First-principles data

1. BaW2TeO9 (space group P21, #4): DFT (r2SCAN) Pugh's ratio B/G 1.81, vl 3.98 km s⁻¹, transverse sound velocity 2.24 km s⁻¹, average sound speed v_avg 2.50 km s⁻¹, Debye temperature (ΘD) 307 K, theoretical minimum κL 0.81 W m-1 K-1
2. Ta3MoGe2C2 (space group P3m1, #156): SOGGA electronic density of states near the Fermi level (within about 0.2 eV) 0.388 states/eV per atom
3. TiCoOsAl (space group F-43m, #216): hybrid DFT (HSE06) theoretical Eg 1.03 eV
4. Ga3In2SbN3As3 (space group P31m, #157): MACE-MPA-0 (machine-learned potential) (remark: without LO-TO splitting) highest optical phonon frequency at Γ 564 cm^-1
5. CaIrIn2 (space group Cmcm, #63): LDA (VWN) electronic density of states near the Fermi level (within about 0.2 eV) 0.475 states/eV per atom
6. Bi3SbTe6 (space group R-3m), interstitial H: hybrid DFT (HSE06) (remark: further charges may be stable) (+/-) CTL above the VBM 0.66 eV
7. Mn(H2PO4)2·2H2O (space group P21/c, #14): r2SCAN+U+rVV10 F_vib including zero-point energy at 50 K 172 meV atom⁻¹, F_vib including zero-point energy at 100 K 171 meV atom⁻¹, F_vib including zero-point energy at 200 K 164 meV atom⁻¹, F_vib including zero-point energy at 298 K 153 meV atom⁻¹, F_vib including zero-point energy at 600 K 96 meV atom⁻¹, F_vib including zero-point energy at 1000 K -22 meV atom⁻¹
8. Ca7Ge9O24 (space group P1, #1): DFT (r2SCAN) shear modulus of elasticity 60 GPa, Young's modulus E 155 GPa
9. Hf4ZrC5 (space group I4/m, #87): DFT (r2SCAN) density of states at the Fermi level 0.12 per eV per atom
10. Ag2ZnSiSe4 (space group Pc): hybrid DFT (HSE06) formation energy -0.51 eV per atom
11. Sc6GeP2S3 (space group C2/m, #12): DFT (r2SCAN) dNN(Sc–P) 2.60 Å, dNN(Sc–Ge) 2.65 Å, dNN(Sc–S) 2.65 Å
12. Fr2Zn2S3 (space group C2/m, #12): r2SCAN+rVV10 ΔE_hull 53 meV atom⁻¹, density ρ 5.76 g/cm3, spin-orbit-corrected formation energy per atom -1.130 eV per atom
13. YAuZn3 (space group P21/m, #11): DFT (r2SCAN) hyperbolic bandwidth 0.00 eV, mean interband ε″ (800–2500 nm) 48
14. Sr17Ge6N14 (space group P-1, #2): DFT (r2SCAN) occupation n_4s per Ge atom 1.2, occupied Ge 4s band center relative to the valence band maximum -8.20 eV, occupation n_4p per Ge atom 2.3, occupied Ge 4p band center relative to the valence band maximum -1.84 eV, occupation n_2p per N atom 4.6, occupied N 2p band center relative to the valence band maximum -2.53 eV
15. ZnSn(BO3)2 (space group R-3), temperature: 300, mass of: Zn, mass: 40.1: Boltzmann equation in the hybrid HSE06, with Zn's mass set to 40.1 wave-like tunneling fraction of κL at 300 K from the HSE06 Boltzmann transport equation with one element's atomic mass altered 3.08 %, relative contribution of four-phonon processes to the scattering of heat-carrying modes at 300 K, from the HSE06 Boltzmann transport equation with the atomic mass of one element modified 5.8 %, phonon mean free path at 50% cumulative lattice thermal conductivity at 300 K (BTE, HSE06, one element's mass changed) 35.3 nm, a-axis lattice thermal conductivity at 300 K (BTE, HSE06, atomic mass of one element modified) 10.56 W m-1 K-1, κL along b at 300 K (BTE, HSE06, one element's mass modified) 10.56 W m-1 K-1, lattice thermal conductivity along the c axis at 300 K (BTE, HSE06) with the atomic mass of one element altered 7.13 W m-1 K-1
16. Sc2TiNi3 (space group Immm, #71): DFT (r2SCAN) maximum ρλ over the transport axes 45.9 ×10⁻¹⁶ Ω m²
17. CrNi12Sb3 (space group P4/mmm, #123): DFT (r2SCAN) Cr-3d N(EF) per eV per Cr atom 1.82, Ni-3d N(EF) per eV per Ni atom 0.67, Sb-5s N(EF) per eV per Sb atom 0.016, Sb-5p N(EF) per eV per Sb atom 0.32
18. K3Cr2UTe6 (space group C2/m, #12): r2SCAN+rVV10 volume 31.6 Å³/atom
19. VGa12Al6 (space group R-3, #148): DFT (r2SCAN) V-3d N(EF) per eV per V atom 0.97, Ga-4s N(EF) per eV per Ga atom 0.083, Ga-4p N(EF) per eV per Ga atom 0.26, Al-3p N(EF) per eV per Al atom 0.19
20. NbSiSb (space group P4/nmm), (100) surface, ending in half a plane of NbSiSb over NbSiSb: DFT (r2SCAN) outward displacement of the outermost Nb atoms relative to the slab centre -0.20 Å, outward displacement of the outermost Si atoms relative to the slab centre -0.22 Å, outward displacement of the outermost Sb atoms relative to the slab centre 0.08 Å
21. BaSrMn2O6 (space group P63/mmc), at 600 K: r2SCAN+U lattice thermal conductivity along the a axis 2.4 W m-1 K-1, lattice thermal conductivity along the b axis 2.4 W m-1 K-1, c-axis lattice thermal conductivity 2.8 W m-1 K-1
22. rock salt holmium arsenide: r2SCAN+SOC (remark: The undoped crystal's own electrons and holes change the coefficient by 10 μV/K or more up to 10²⁰ per cm³ at 300 K, up to 10²¹ at 600 K and up to 10²¹ at 900 K, and the second set's often at heavier doping and lower temperature too. Those values, of which some even have their sign reversed, hang on the overlap, and on giving electrons and holes the same relaxation time. r2SCAN can close a real gap. In the DFT code and without spin-orbit coupling, HSE06 gives these bands no gap) intrinsic thermopower at 300 K -7 μV K⁻¹, intrinsic thermopower at 600 K -14 μV K⁻¹, intrinsic thermopower at 900 K -19 μV K⁻¹
23. Sc2Ni2Zn (space group P4/mbm, #127): DFT (r2SCAN) absolute value of the nuclear quadrupole coupling constant of nickel 19.8 MHz, highest Ni NQR frequency 9.97 MHz, Zn-site Vzz 5.25 ×10²¹ V/m², (Vxx − Vyy)/Vzz at the Zn site 0.00, absolute value of the nuclear quadrupole coupling constant of zinc 15.5 MHz, highest Zn NQR frequency 4.65 MHz
24. Zn3(AsO4)2 (zinc arsenate) (space group P21/c, #14): DFT (r2SCAN) volume 13.2 Å³/atom; vs measured: volume = 13.25 Å³/atom (diffraction)